SrV₂(P₂O₇)₂ in P-1, temperature: 600 K | r²SCAN+U | κph ∥ a: 1.9 W/m-K | κph ∥ b: 1.9 W/m-K | κ_lat (c axis): 1.5 W/m-K
Ba₃CaAg₄Se₂Te₂F₄ in I4mm, +0.8% (001) biaxial strain | r²SCAN0 | theoretical band gap: 2.87 eV
CoGa contact to InP(100) | r²SCAN with HSE06 band edges (remark: this method failed a lab check: a barrier's change between two contacts on one III–V crystal; this method failed a lab check: a barrier's change between two nitrides or other such compounds on Si or Ge) | n-type SBH: 0.392 eV | p-type SBH: 0.944 eV
tetragonal Ba₂SnO₄(001) with a monoclinic Ag₂SiS₃(001) overlayer | r²SCAN+rVV10 with HSE06 band edges | Ev(Ag₂SiS₃) - Ev(Ba₂SnO₄): 0.24 eV | Ec(Ag₂SiS₃) - Ec(Ba₂SnO₄): -1.67 eV
Ba2AgSb in Fm-3m, Se on Sb's site, in the growth that favours it most | r²SCAN+rVV10 with HSE06 band edges | formation energy ΔEf with the Fermi level at the center of the bandgap: 0.88 eV
LaSb₃O₉ in Cmcm, V(O) defect, 16h position, fractional coordinates 0.2, 0.11, 0.1 | DD-RSH-CAM (remark: further charges may be stable) | (0/+2) level relative to the valence band maximum: 3.59 eV | (0/+2) level's depth below the conduction band minimum: 1.46 eV
CsTiO₆I in P312, -3% (0001) biaxial strain | r²SCAN+D3(BJ) | average volume per atom: 16.6 Å^3/atom
Co₃Ge₄ in Pnma | r2SCAN | mean Bader effective charge QB of Co: -0.14 e | mean Bader effective charge QB of Ge: 0.11 e
WMoS₂Se₂ in P3m1 | HSE06+D3(BJ) | theoretical band gap: 1.37 eV [experiment: WMoS2Se2 (alloy, P63/mmc): optical gap 1.74 eV (nanostructure, UV-Vis absorbance)]
Ca₂Bi₂Se₅ in P-3m1 | HSE06 | theoretical smallest direct gap: 1.86 eV | density: 5.64 g cm⁻³ | energy above the lowest-energy combination of other phases: 13 meV/atom
Ca2Ni2RhGe2 in Pmma | r2SCAN | Ni 3d electron count per atom (filled states): 9.0 | nickel 3d band centre (filled states only, Fermi level at zero): -1.92 eV | Rh 4d electron count per atom (filled states): 8.5 | rhodium 4d band centre (filled states only, Fermi level at zero): -2.60 eV | Ge 4s electron count per atom (filled states): 1.6 | germanium 4s band centre (filled states only, Fermi level at zero): -9.11 eV
LaZn₃Sb₃ in P6₃/mmc | r²SCAN+rVV10 shifted to the HSE06 gap | RI (long-wavelength limit): 4.07 | high-frequency dielectric constant: 16.5 | refractive index at a wavelength of 589 nm: 4.85 | double refraction at long wavelengths: 0.048 | Δn at 589 nm: 0.651 | threshold energy for direct absorption of 1 per micrometer: 0.71 eV
Si₅H₈Cl₄ in I-4 | r²SCAN+rVV10 | chlorine electric field gradient (Vzz): 19.0 ×10²¹ V/m² | quadrupole asymmetry parameter for chlorine: 0.14 | Cl quadrupolar coupling magnitude: 37.6 MHz | highest pure quadrupole resonance frequency of chlorine: 18.9 MHz
VCr3Pt12 in Im-3m | LDA | average volume per atom: 14.1 Å^3/atom
ordered BeTe₀.₅Se₀.₅ in I-42d | r2SCAN | Be RMS displacement per axis at 298 K: 0.095 Å | Te RMS displacement per axis at 298 K: 0.077 Å | Se RMS displacement per axis at 298 K: 0.078 Å
SrCuInP2 in C2/m | r2SCAN | Cu 3d electron count per atom (filled states): 9.8 | mean energy of the filled copper 3d states measured from the valence band edge: -3.04 eV | In 5s electron count per atom (filled states): 1.1 | mean energy of the filled indium 5s states measured from the valence band edge: -6.84 eV | In 5p electron count per atom (filled states): 1.7 | P 3p electron count per atom (filled states): 4.3
Mg₁₀FeO₁₁ in P-1 | r²SCAN+U | width of the fully spin-polarized energy window below the VBM: 0.90 eV | width of the fully spin-polarized energy window above the CBM: 0.10 eV
KHgInCl6 in P-31c | r²SCAN+rVV10 | hull distance: 16 meV/atom | crystal binding energy relative to isolated atoms: 2.80 eV atom⁻¹ | density: 3.63 g cm⁻³ | E_form (SOC): -1.441 eV atom⁻¹
AcVAsO₆ in P312 | r²SCAN+U | first-neighbor distance r(As–O): 1.84 Å | first-neighbor distance r(V–O): 1.93 Å | first-neighbor distance r(Ac–O): 2.54 Å
AgGa2S3Cl in Cm | r2SCAN | theoretical minimum direct band gap: 1.877 eV
LiErP₄O₁₂ in C2/c | r2SCAN (remark: 4f levels left out) | hull distance: 0.0 meV/atom | density: 3.73 g cm⁻³
AgRu in P4/mmm | PBEsol+DMFT | maximum long-time d-shell magnetic moment in the paramagnetic phase: 0.447 Bohr magnetons | maximum equal-time d-shell moment: 1.643 Bohr magnetons | mass enhancement m*/m: 1.455
W₂MoC₃ in Cm | optPBE-vdW | average volume per atom: 10.6 Å^3/atom
NbSeBr₃ in P2/c | HSE06+SOC | intrinsic thermopower along the most conductive direction at 900 K: -604 μV/K | zero-doping Seebeck coefficient at 900 K in the second most conductive principal direction: 440 μV/K